Compound	Space group	Case	Theory	Remark	Result	observed
Sn3Mo gate on amorphous ZrO2	-	-	r²SCAN	a learned potential made the glass; this method failed a lab check: effective work function on HfO₂	eWF 4.303 eV	-
alpha-Na2S2	P-62m	-	r²SCAN	-	maximum thickness-shear electromechanical coupling coefficient k² 0.4 %; maximum effective transverse piezoelectric coefficient e31,f 0.08 C/m²; highest figure of merit for piezoelectric energy harvesting 0.13 GPa	-
K3MnCrO8	R3m	Ba on K's site, site 3a at 0 0 0.19	r2SCAN with HSE06 band edges	further charges may be stable; Its formation energy is below zero at every Fermi level, so either the crystal takes up this defect in bulk, or a competing phase that would limit it isn't listed	(+1/0) thermodynamic transition level above the valence band edge 0.68 eV; (+1/0) thermodynamic transition level below the conduction band edge 1.37 eV	-
FeNa3O12S3	R-3	-	r2SCAN+U	-	elastic stiffness constant C15 3.1 GPa	-
La3PTe2	Immm	-	r2SCAN+rVV10	-	mean atomic volume 31.6 Å³/atom	-
Li8Nb2O9 (lithium niobium oxide)	P-1	gadolinium substituting for lithium (GdLi), crystallographic site 2i, (x, y, z) = (0.29, 0.63, 0.05)	r2SCAN with HSE06 band edges	further charges may be stable; 4f levels left out	(+2/+1) thermodynamic transition level above the valence band edge 3.99 eV; (+1/0) thermodynamic transition level above the valence band edge 4.26 eV	-
ErO2SeY	P3m1	-	r²SCAN	-	heat of formation -3.45 eV/atom	-
Y8C3OSe3	R-3m	-	r²SCAN	-	shear modulus μ 65.3 GPa; elastic modulus 160 GPa; negative ratio of transverse to axial strain 0.23; calculated density 5.38 g/cm^3; bulk modulus 97.8 GPa; elastic anisotropy index Aᵁ 0.34	-
Pd16S7 (palladium sulfide)	I-43m	-	r²SCAN	-	elastic stiffness constant C11 177 GPa; elastic stiffness constant C12 126 GPa; elastic stiffness constant C44 42.2 GPa	-
Y4AgBiS8 (yttrium silver bismuth sulfide)	R3m	-	r2SCAN shifted to the HSE06 gap+SOC	-	refractive index in the long-wavelength limit 2.50; high-frequency dielectric constant ε∞ 6.26; real part of the complex refractive index at 589 nm 2.73; Δn (long-wavelength limit) 0.023; birefringence at 589 nm 0.038; direct-transition absorption onset at α = 1 × 10⁴ cm⁻¹ 2.64 eV	-
pseudobrookite-type O5Sc2Ti	-	-	r²SCAN	-	cv at 298 K 0.683 kJ/(kg K)	-
intermetallic Mg16GaAl12	Cm	-	r²SCAN	-	partial DOS of Ga 4s states at EF per eV and Ga atom 0.15; partial DOS of Ga 4p states at EF per eV and Ga atom 0.40; partial DOS of Al 3p states at EF per eV and Al atom 0.31	-
intermetallic Mn2ZnGa2	C2/m	-	r²SCAN	-	partial DOS of Mn 3d states at EF per eV and Mn atom 0.57; partial DOS of Zn 3d states at EF per eV and Zn atom 0.008; partial DOS of Ga 4s states at EF per eV and Ga atom 0.059; partial DOS of Ga 4p states at EF per eV and Ga atom 0.30	-
Sr3Co4Si4 (strontium cobalt silicide)	I-43m	-	r²SCAN	-	shortest Co–Si distance 2.35 angstrom; shortest Sr–Si distance 3.00 angstrom	-
BBi12O20	I23	-	r²SCAN	-	heat of formation -1.34 eV/atom	-
NiPd4O5 (nickel palladium oxide)	P42/m	temperature: 300	HSE	-	Γ_4ph/Γ_total of heat-carrying modes (300 K, BTE, HSE06) 8.1 %; cutoff MFP giving half of the total lattice thermal conductivity at 300 K by the BTE with the HSE06 hybrid functional 235.8 nm	-
intermetallic Mg6RhGa12	R-3	-	r²SCAN	-	real part of the dielectric function at 633 nm -24; optical dielectric constant (imaginary part, 633 nm) 30	-
C6H6BFO2	P21/c	-	r2SCAN+rVV10	-	main component Vzz of the EFG tensor at B 3.07 ×10²¹ V/m²; B quadrupolar asymmetry parameter ηQ 0.41; modulus of the boron nuclear quadrupole coupling e²Qq/h 3.02 MHz; B NQR frequency ν_NQR (highest line) 1.55 MHz; main component Vzz of the EFG tensor at F 27.2 ×10²¹ V/m²; F quadrupolar asymmetry parameter ηQ 0.16	-
RhPt5	C2/m	+2.4% uniaxial strain along [100]	GGA-PBEsol	-	mean atomic volume 14.9 Å³/atom	-
SC16 AsGa	-	under biaxial strain of +0.8% in the (001) plane	bond-order (force field)	-	mean atomic volume 21.1 Å³/atom	unstrained AsGa (F-43m): volume 22.59 Å³/atom (diffraction)
Ti3GaC (titanium gallium carbide)	Pm-3m	-	r²SCAN	-	heat of formation -0.70 eV/atom	-
wurtzite-kesterite Ag2S4SiZn	-	-	r²SCAN	-	Eg (r2SCAN, 300 K) 2.05 eV	optical gap 3.28 eV
Co2NiGe (cobalt nickel germanide)	I4/mmm	-	r²SCAN	-	400–700 nm absorption cross section per volume of a sphere in water in the small-particle limit 16 μm²/μm³; 700–1350 nm absorption cross section per volume of a sphere in water in the small-particle limit 5.5 μm²/μm³	-
AlGePSr2	P21/m	T/K = 300	r2SCAN+rVV10	-	κ_lat 2.6 W m-1 K-1; monoisotopic lattice thermal conductivity 2.7 W m-1 K-1; κ_lat (grain size 100 nm) 1.9 W m-1 K-1; thermal diffusivity of the lattice 1.9 mm²/s; volumetric heat capacity at constant volume 1.36 MJ/(m³ K); heat-capacity-weighted anharmonic phonon linewidth as a percentage of frequency 1.5	-
intermetallic Ba2PdCuBi2	P-6m2	-	r2SCAN+rVV10	-	average Ba Bader charge 1.30 e; average Pd Bader charge -0.74 e; average Cu Bader charge -0.25 e; average Bi Bader charge -0.81 e	-
intermetallic TiTaPt2	Cmmm	-	r²SCAN	-	partial DOS of Ti 3d states at EF per eV and Ti atom 0.63; partial DOS of Ta 5d states at EF per eV and Ta atom 0.69; partial DOS of Pt 5d states at EF per eV and Pt atom 0.24	-
Ba8In2Ge (barium indium germanide)	C2/m	-	r²SCAN	-	calculated electronic band gap 0.00 eV	-
intermetallic Nb2V3Ga	P63/mmc	-	r²SCAN	-	R(450 nm) 57 %; R(550 nm) 57 %; R(633 nm) 60 %; R(650 nm) 60 %	-
Sr2AgRuO6	R3	-	r²SCAN	-	avg. on-site spring constant k of Ag 164 N/m; avg. on-site spring constant k of Sr 98 N/m; avg. on-site spring constant k of Ru 432 N/m; avg. on-site spring constant k of O 138 N/m	-
Li5AgO4 (lithium silver oxide)	C2/m	-	HSE06+BSE	-	binding energy Eb of the lowest-energy direct exciton 1.817 eV	-
cubic VN(100)/TiO2(110) [P42/mnm]	-	-	r2SCAN+rVV10	-	shortest nearest-neighbor distance across the interface 2.01 angstrom; interface dipole Δ -1.48 eV	-
La3RuBi	Pm	-	r2SCAN+rVV10	-	shortest La–Ru distance 2.43 angstrom; shortest La–Bi distance 3.35 angstrom	-